Calculated properties

orthorhombic lithium metagermanate in Cmc21 was studied in r2SCAN, where its static k value equals 6.4. Experimentally, it has a static permittivity of 6.36 (powder, Hakki-Coleman microwave resonator).
Within r2SCAN, monoclinic Ba2CaUO6 in P21/c is found to have a static k value of 16.4.
tetragonal BaSi2P2 in P42mc was studied in r2SCAN, where its static k value equals 16.0.
Within r2SCAN, rhombohedral LaY3O6 in R3 is found to have a static k value of 17.2.